r²SCAN+D3(BJ)-ATM predicts that C4H5N3O2 (P1, no. 1) has a harmonic mean of the directional hole effective masses of 1.603 m₀.
G₀W₀@r²SCAN (with r²SCAN's spin-orbit coupling added) gives CaLa2Se4 (I-42d, no. 122) a theoretical minimum direct band gap (G0W0+SOC) of 3.02 eV and a theoretical E_g,dir − E_g (G0W0+SOC) of 0.00 eV.
r²SCAN+rVV10 predicts that Er5Bi3 (Pnma) (remark: 4f levels left out) has a theoretical VBM–CBM gap of 0.00 eV.
r²SCAN+U predicts that rhombohedral BiFeO3 (R3c, no. 161) has a CBM effective mass of 5.00 m₀.
DFT-r2SCAN gives ordered Ba0.8Ca0.2F2 (I4/m, no. 87) (at 300 K) a force from third-order IFCs as % of that from second-order IFCs at classical thermal displacements of 23, a percentage share of four-phonon interactions in the scattering of heat-conducting phonons of 7 and a wave-like tunneling share of κ_L in percent of 15.
DFT-r2SCAN predicts that Ti5GaSb2 (I4/mcm, no. 140) has a Re(ε) at 633 nm of 1.2 and an optical dielectric constant (imaginary part, 633 nm) of 15.
DFT-r2SCAN predicts that the Mössbauer signal from 193Ir nuclei in Sr2IrSn6 (Amm2, no. 38) has a δ(Ir) relative to metallic Ir of -0.32 mm/s.
When MnF2 (P42/mnm) is measured, the volume is 13.11 Å³/atom (diffraction). r²SCAN+U predicts that MnF2 (Fd-3m, no. 227) has a volume of 32.2 Å3/atom.
DFT-r2SCAN gives pyrite-type RuO2 a Ru 4d partial density of states at the Fermi level per eV per Ru atom of 0.84 and an O 2p partial density of states at the Fermi level per eV per O atom of 0.18.
r²SCAN+U gives MnZr(BO3)2 (R-3, no. 148) (temperature: 300) (remark: without scattering by spins) a lattice thermal conductivity along the most conductive direction at 300 K (BTE, r2SCAN+U) of 7.32 W/(m K), a r2SCAN+U BTE mean phonon thermal conductivity at 300 K neglecting phonon-isotope scattering of 6.88 W/(m K), an a-axis lattice thermal conductivity κ_lat at 300 K (r2SCAN+U, phonon BTE) of 7.32 W/(m K), a κ_lat,b (300 K, BTE, r²SCAN+U) of 7.32 W/(m K) and a lattice thermal conductivity along the c axis at 300 K (BTE, r2SCAN+U) of 5.56 W/(m K).
r²SCAN+rVV10 shifted to the HSE06 gap predicts that Rb3ZrS3 (C2/m, no. 12) has a theoretical blueshift of the absorption onset from the bandgap of 0.22 eV, a direct optical absorption coefficient α at λ = 589 nm of 3.9 per μm and an ideal PCE at 0.5 μm absorber thickness (direct transitions only) of 22.9 %.
vdW-DF-cx predicts that a neutral K-on-Sr antisite (site 2 of 2) in KSr2InBr6 (R3) (30-atom cell) has a net magnetic moment of the simulation cell (spin only) of 1 Bohr magnetons and a largest local magnetic moment (spin contribution) of 0.380 Bohr magnetons.